First-principles data

According to diffusion Monte Carlo on cohesion (with LDA's fixed nodes, against r2SCAN+rVV10), NaBaPS₄ [P2₁/m, #11] has a change in cohesive energy on going from DFT to diffusion QMC of -0.19 eV per atom.

At the r²SCAN level, half-Heusler TiIrAs [F-43m] (at 4 GPa) shows a cell volume per atom of 17 Å³/atom.

At the vdW-DF2 level, BaIn₂O₄ [R-3m, #166] shows a cell volume per atom of 19 Å³/atom. Experiment gives BaIn2O4 (P21/c) a volume of 14.68 Å³/atom (diffraction).

At the r²SCAN level, LaMg3As3 [Pnma] shows a principal EFG component V_zz at the La site of 5.10 ×10²¹ V/m², an EFG asymmetry parameter η at the La site of 0.72, a modulus of the lanthanum nuclear quadrupole coupling e²Qq/h of 25.4 MHz and a position of the highest-frequency peak in the lanthanum NQR spectrum of 5.14 MHz.

At the SevenNet-0 (machine-learned potential) level, SnO2 [P21] shows a cell volume per atom of 22 Å³/atom. In the lab, SnO2 (P42/mnm) shows a volume of 11.92 Å³/atom (diffraction).

According to r2SCAN and r2SCAN+rVV10, HgBeTe₂ [I-42d, #122] (remark: signs depend on the cell's orientation) has an ionic contribution to the electro-optic coefficient r63 of -5.46 pm/V and an ionic contribution to the electro-optic coefficient r41 of -1.76 pm/V.

At the r2SCAN, from the optical spectrum level, Sr₂Pd₂Al [Immm, #71] shows a ħω_p (Drude) of 3.86 eV.

At the HSE06 level, V₄Rh(010) surface [C2/m, #12] (8.3 Å thick) shows a theoretical bandgap of 0.0 eV.

According to r²SCAN, CaLa2RhO6 [P21/c] has a per-axis rms displacement of Ca atoms from equilibrium at 0 K of 0.043 Å, a per-axis rms displacement of La atoms from equilibrium at 0 K of 0.035 Å, a per-axis rms displacement of Rh atoms from equilibrium at 0 K of 0.030 Å and a per-axis rms displacement of O atoms from equilibrium at 0 K of 0.059 Å.

According to r2SCAN+rVV10, CdTe [Pbca, #61] has an electron band mass of 0.13 m_e. When CdTe (F-43m) is measured, the electron mass is 0.11 m_e (298 K).

At the r2SCAN+rVV10 with HSE06 band edges level, a film of cubic calcium oxide (100) on rhombohedral cadmium cyanamide (01-12) shows a ΔE_v (CaO relative to CdCN₂) of -0.949 eV and a ΔE_c (CaO relative to CdCN₂) of 0.766 eV.

According to r2SCAN+rVV10, Eu₅Cd₂Sb₅F [Cmcm, #63] has a plasma frequency of 1.46 eV, a root mean square (RMS) electron velocity on the Fermi surface of 2.66 ×10⁵ m/s, a product of electrical resistivity ρ and carrier mean free path λ of 82.3 ×10⁻¹⁶ Ω m², a minimum plasma frequency of 0.59 eV, a largest intraband plasma frequency of 2.08 eV and a resistivity scaling figure of merit ρλ for the best axis of 60.5 ×10⁻¹⁶ Ω m².

At the r2SCAN+rVV10 level, Sb(SO₄)₂ [P-3m1, #164] shows a theoretical bandgap in the monolayer limit of 0.00 eV.

According to r²SCAN, Ba₂Pt₄AgGe₃ [P-4m2, #115] has a ρ × λ (worst axis) of 32.3 ×10⁻¹⁶ Ω m².

At the r2SCAN+D3(BJ) level, Bi₂STeI₂ [P3m1, #156] shows a ΔE_f of -0.6 eV per atom.

According to r2SCAN+rVV10, CsCuCrTeSe₂ [P2₁/m, #11] has a plasma frequency of 2.12 eV, a root mean square (RMS) electron velocity on the Fermi surface of 4.00 ×10⁵ m/s, a product of electrical resistivity ρ and carrier mean free path λ of 49.5 ×10⁻¹⁶ Ω m², a minimum plasma frequency of 0.18 eV, a largest intraband plasma frequency of 3.30 eV and a resistivity scaling figure of merit ρλ for the best axis of 21.9 ×10⁻¹⁶ Ω m².

According to r²SCAN, Nb3W2Mo2 [P-1] has an elastic modulus c44 of 90.0 GPa, an elastic modulus c55 of 110 GPa, an elastic modulus c66 of 109 GPa, an elastic modulus c14 of 1.2 GPa, an elastic modulus c15 of 1.2 GPa and an elastic modulus c16 of -3.7 GPa.

According to r2SCAN+U, BiUTiO₆ [P-31c, #163] has a bismuth 6s occupation number per atom of 1.9, a normalized first moment of the occupied Bi 6s projected density of states about the VBM of -8.90 eV, a bismuth 6p occupation number per atom of 1.2, a normalized first moment of the occupied Bi 6p projected density of states about the VBM of -4.73 eV, a uranium 6d occupation number per atom of 1.5 and a normalized first moment of the occupied U 6d projected density of states about the VBM of -4.33 eV.

According to r²SCAN, Co₂Ni₈Zn [C2/m, #12] has a modulus of rigidity of 96.5 GPa, an elastic modulus (E) of 251 GPa, a Poisson's ratio σ of 0.30, a mass per unit volume of 9.18 g/cc, a hydrostatic bulk modulus of 208 GPa and a universal anisotropy index A^U of 1.2.

According to r²SCAN, La₆Mg₅Ag [Cmmm, #65] has a plasma frequency of 2.70 eV, a root mean square (RMS) electron velocity on the Fermi surface of 3.14 ×10⁵ m/s, a product of electrical resistivity ρ and carrier mean free path λ of 23.3 ×10⁻¹⁶ Ω m², a minimum plasma frequency of 2.62 eV, a largest intraband plasma frequency of 2.80 eV and a resistivity scaling figure of merit ρλ for the best axis of 22.8 ×10⁻¹⁶ Ω m².

According to r²SCAN, CoBe₃ [I4/mmm, #139] has a reflection dip wavelength λ_dip of 470 nm and a reflectance at the dip of 45 %.

According to LDA, Ti₄GaC₂S [P-6m2, #187] has a ΔE_f of -1.2 eV per atom.

At the r2SCAN with spin–orbit coupling level, Ni₂Ir [P-3m1, #164] shows a magnetocrystalline anisotropy energy per unit volume of 11.1 MJ/m³, an E_MCA of 0.85 meV per magnetic atom, an anisotropy field of 42 T, a magnetic hardness parameter κ of 5.57, an upper bound on (BH)_max of 90 kJ/m³ and a spin-only magnetisation of 0.67 T.

At the r2SCAN+U level, MgCo₂V₂O₈ [Pm, #6] shows a Curie transition temperature of 4.7 K, a mean-field estimate of the ordering temperature of 11 K, a Weiss temperature of 11 K, a spin-wave bandwidth of 4.3 meV, a D_sw of 3.5 meV Å² and an exchange stiffness of 0.06 pJ/m.